Within HSE06, lithium substituting for magnesium in monoclinic LaMgO6SrTa [Pc, #7] is found to have a (+2/+1) CTL above the VBM of 0.84 eV, a (+2/+1) CTL below the CBM of 4.96 eV, a (+1/-1) CTL above the VBM of 0.96 eV and a (+1/-1) CTL below the CBM of 4.84 eV.
Within an independent-particle absorption spectrum (r2SCAN+U, shifted to HSE06's gap), crednerite CuMnO2 (gap: HSE06, wavelength: 589, thickness: 50) is found to have a theoretical absorption onset offset E_onset − E_g of 0.44 eV, an index of refraction n for 589 nm light of 2.63 and a birefringence at 589 nm of 0.549.
monoclinic Cl5PPu4 [C2/m, #12] was studied in r2SCAN+rVV10, where its cell volume per atom equals 25.9 Å³ per atom.
triclinic F6HHfTl [P1, #1] was studied in SevenNet-0 (machine-learned potential), where its cell volume per atom equals 18.5 Å³ per atom.
Within r2SCAN, a-Si–La–O (31.6 at.% Si, 2 at.% La and 66.3 at.% O) (remark: a learned potential made the glass) is found to have a ΔE_f of -2.970 eV per atom.
hexagonal C2GaInTi4 [P-6m2, #187] was studied in r2SCAN, where its ε_2^inter(3 eV) equals 15 and its ε_2^inter(5 eV) equals 11.
Within r2SCAN, orthorhombic CuMnS4Ti [Imma, #74] is found to have an elastic stiffness C11 of 143 GPa, an elastic stiffness C12 of 51.2 GPa, an elastic stiffness C13 of 67.5 GPa, an elastic stiffness C22 of 143 GPa, an elastic stiffness C23 of 75.5 GPa and an elastic stiffness C33 of 118 GPa.
hexagonal BaZn [P63/mmc, #194] was studied in r2SCAN+rVV10, where its bulk modulus B_0 equals 14 GPa.
BaZn4O5 [Pmn21] was studied in r2SCAN, where its ΔE_f equals -1.86 eV per atom.
Within r2SCAN with HSE06 band edges, Na on Si's site in Si2ON2 [Cmc21] is found to have a no. of unpaired electrons for defect charge -2 of 1 and a no. of unpaired electrons for defect charge -3 of 0.00.
rhombohedral SiTe2Th2 [R-3m, #166] was studied in r2SCAN+rVV10, where its bulk modulus B_0 equals 32 GPa.
tetragonal AlGaSe4Zn [I-4, #82] was studied in r2SCAN (remark: without LO-TO splitting), where its top zone-centre optical mode equals 379 1/cm.
Within r2SCAN+rVV10, triclinic C19H13BrOS [P-1, #2] is found to have a cell volume per atom of 10.2 Å³ per atom.
monoclinic MgSn5Te6 [C2/m, #12] was studied in r2SCAN+rVV10, where its bulk modulus B_0 equals 47 GPa.
A hafnium-site vacancy in tetragonal Hf2O5Se2Y2 [I4/mmm, #139] was studied in HSE06, where its (-3/-4) CTL above the VBM equals 0.61 eV and its (-3/-4) CTL below the CBM equals 2.49 eV.
Within r2SCAN, orthorhombic CaCuS3Y [Pnma, #62] is found to have a hole effective mass along c of 0.74 m₀, a hole effective mass along b of 1.4 m₀ and a hole effective mass along the a axis of 2.1 m₀.
Within r2SCAN+rVV10, Sr2InGaN [P21/m] is found to have a L* of 69, a CIE a* of 1, a b* of -3 and a C* value in CIELAB color space of 4.
cubic FeIrP [F-43m, #216] was studied in r2SCAN, where its cell volume per atom equals 13.3 Å³ per atom.
hexagonal Ga2S3 [P61] (+1% biaxial strain in the (11-20) plane) was studied in PBEsol (remark: without LO-TO splitting), where its top zone-centre optical mode equals 393 1/cm. Measurements on unstrained Ga2S3 (Cc) find a highest zone-centre phonon of 407 cm⁻¹ (powder, Raman scattering).
α-SnS [Pnma] was studied in HSE06, where its theoretical electronic band gap equals 1.34 eV. As measured, it has a band gap of 1.05 eV (alpha-SnS, orthorhombic Pnma).
Mg2Ag3Ga [Cmmm] was studied in r2SCAN, where its intensity reflection coefficient at 450 nm equals 70 %, its intensity reflection coefficient at 550 nm equals 68 %, its intensity reflection coefficient at 633 nm equals 73 % and its intensity reflection coefficient at 650 nm equals 75 %.
Within r2SCAN, tetragonal AlO6TaTi [P42nm, #102] is found to have a net magnetic moment μ of 0.00 Bohr magnetons per atom.
Within r2SCAN, trigonal Ag2O4ScY [P-3m1, #164] is found to have a shear modulus of 32.9 GPa, an E of 90.6 GPa, a transverse contraction ratio of 0.38, a calculated density of 5.67 g cm⁻³, a bulk modulus of elasticity of 120 GPa and a universal elastic anisotropy (A_U) of 6.5.
orthorhombic BaLaZn4 [Imm2, #44] was studied in r2SCAN, where its hyperbolic bandwidth equals 0.00 eV and its average interband contribution to Im(ε) in the 800–2500 nm range equals 47.